Calculated properties

Ba2SbSnP (P21/m, monoclinic) / hybrid DFT (HSE06) / length of lattice vector a: 7.625 Å / lattice parameter b: 4.578 Å / unit-cell parameter c: 11.54 Å / density: 4.794 g/cc / mean nearest-neighbor separation: 2.858 Å / interaxial angle β in the conventional cell: 110.1 °
LiFeSn2O6 (C2/c, monoclinic) / hybrid DFT (HSE06) (remark: not the ground state) / length of lattice vector a: 11.35 Å / lattice parameter b: 7.754 Å / unit-cell parameter c: 5.925 Å / density: 5.439 g/cc / mean nearest-neighbor separation: 1.971 Å / interaxial angle β in the conventional cell: 111.9 °
ordered Al0.8In0.2P0.4Sb0.6 (Imm2, orthorhombic) / hybrid DFT (HSE06) / length of lattice vector a: 4.198 Å / lattice parameter b: 21.11 Å / unit-cell parameter c: 5.971 Å / density: 4.079 g/cc / mean nearest-neighbor separation: 2.489 Å / minimum first-shell distance around Al: 2.373 Å
SrMg2Rh2 (I4/mmm) / DFT (r2SCAN) / length of lattice vector a: 4.348 Å / unit-cell parameter c: 11.10 Å
orthorhombic cesium lead bromide / r²SCAN0 / length of lattice vector a: 8.439 Å / lattice parameter b: 11.780 Å / unit-cell parameter c: 8.113 Å; vs observed: a = 8.255, b = 11.759, c = 8.207 Å (diffraction, on the paper's own axes)
ScRh2CoB (P4/mmm, tetragonal), rhodium-site manganese, 1 in every 12 substituted / DFT (r2SCAN) / length of lattice vector a: 4.083 Å / unit-cell parameter c: 3.897 Å / mean dopant-site bond length (CN = 2): 1.985 Å / volume change per atom: -0.207 %
1T-NbS2 (P-3m1) / r²SCAN+D3(BJ) / length of lattice vector a: 3.370 Å / unit-cell parameter c: 5.881 Å / density: 4.507 g/cc / mean nearest-neighbor separation: 2.473 Å / average distance from Nb to its 6 nearest neighbors: 2.473 Å; vs observed: NbS2 (P-3m1): a = 3.42, c = 5.938 Å (film, 293 K, synchrotron powder XRD); NbS2 (phase not stated): density = 4.4 g/cm³
GdMnO3 (Pnma) / DFT-PBEsol (remark: not the ground state) / length of lattice vector a: 5.547 Å / lattice parameter b: 7.566 Å / unit-cell parameter c: 5.283 Å / density: 7.795 g/cc / mean nearest-neighbor separation: 2.029 Å / separation of the closest pair of atoms: 1.963 Å; vs observed: a = 5.866, b = 7.431, c = 5.318 Å (diffraction, on the paper's own axes)
Hf2N2O (I4/mmm, tetragonal), oxygen-site phosphorus, 1 in every 5 substituted / DFT (r2SCAN) / length of lattice vector a: 3.969 Å / unit-cell parameter c: 11.18 Å / mean dopant-site bond length (CN = 2): 2.419 Å / volume change per atom: 2.718 %
Co4NiCu (P-6, hexagonal) / DFT-PBEsol / length of lattice vector a: 4.260 Å / unit-cell parameter c: 4.018 Å / density: 9.415 g/cc / mean nearest-neighbor separation: 2.456 Å
YCo3B2 (P6/mmm, hexagonal) / HSE06+D3 / length of lattice vector a: 5.015 Å / unit-cell parameter c: 2.902 Å; vs observed: a = 5.021, c = 3.025 Å (diffraction)
CaP (P-62m) / hybrid DFT (HSE06) / length of lattice vector a: 7.643 Å / unit-cell parameter c: 5.712 Å
Zn3S2Se (P-4m2) / DFT (r2SCAN) / length of lattice vector a: 3.879 Å / unit-cell parameter c: 16.42 Å
LaPt (Cmcm) / DFT (r2SCAN) / length of lattice vector a: 3.989 Å / lattice parameter b: 11.18 Å / unit-cell parameter c: 4.535 Å / density: 10.97 g/cc / mean nearest-neighbor separation: 3.051 Å / separation of the closest pair of atoms: 3.051 Å; vs observed: a = 3.974, b = 11.037, c = 4.558 Å (on the paper's own axes)
SrRhGa (P4/nmm) / DFT-PBEsol / length of lattice vector a: 4.358 Å / unit-cell parameter c: 7.327 Å / density: 6.210 g/cc / mean nearest-neighbor separation: 2.711 Å
PbBi2S4 (R-3m, rhombohedral) / r²SCAN+rVV10 / length of lattice vector a: 4.061 Å / unit-cell parameter c: 38.44 Å
As2Ga2S3Te3 (R3m), -0.5% biaxial strain in the (0001) plane / r²SCAN+rVV10 / length of lattice vector a: 3.761 Å / unit-cell parameter c: 56.87 Å / density: 5.494 g/cc / mean nearest-neighbor separation: 2.640 Å / minimum first-shell distance around S: 2.438 Å / first-shell S bond distance (max.): 2.784 Å
triclinic bismuth tantalate, bismuth-site zinc (site 2 of 2), 1 in every 4 substituted / DFT-PBEsol / length of lattice vector a: 5.453 Å / lattice parameter b: 7.676 Å / unit-cell parameter c: 7.705 Å / mean dopant-site bond length (CN = 7): 2.462 Å / volume change per atom: -1.910 %
CsCl-type cesium auride / DFT (r2SCAN) / length of lattice vector a: 4.284 Å; vs observed: a = 4.258 Å (single crystal, single-crystal structure refinement)
Ag2CdSiS4 (Pmn21, orthorhombic) / hybrid DFT (HSE06) / length of lattice vector a: 7.695 Å / lattice parameter b: 7.080 Å / unit-cell parameter c: 6.612 Å; vs observed: a = 7.957 Å (single crystal, 294 K, single-crystal X-ray diffraction, on the paper's own axes)
Sr2Cu3O5 (Immm, orthorhombic), biaxially strained by -0.75% in the (001) plane / DFT (r2SCAN) / length of lattice vector a: 3.402 Å / lattice parameter b: 3.888 Å / unit-cell parameter c: 18.63 Å / density: 6.008 g/cc / mean nearest-neighbor separation: 2.070 Å / minimum first-shell distance around O: 1.931 Å
As4Te5 (P21/m, monoclinic), at a pressure of 0.5 GPa / HSE06+D3 / length of lattice vector a: 7.895 Å / lattice parameter b: 8.671 Å / unit-cell parameter c: 8.603 Å / density: 5.404 g/cc / mean nearest-neighbor separation: 2.568 Å / minimum first-shell distance around As: 2.490 Å
GeC (germanium carbide) (P2/m, monoclinic) / rVV10 / length of lattice vector a: 5.900 Å / lattice parameter b: 3.343 Å / unit-cell parameter c: 6.873 Å / density: 4.496 g/cc / mean nearest-neighbor separation: 1.678 Å / interaxial angle β in the conventional cell: 112.7 °
K2Te (potassium telluride) (Fm-3m, cubic) / revPBE+D3 / length of lattice vector a: 8.100 Å; vs observed: a = 8.168 Å (antifluorite)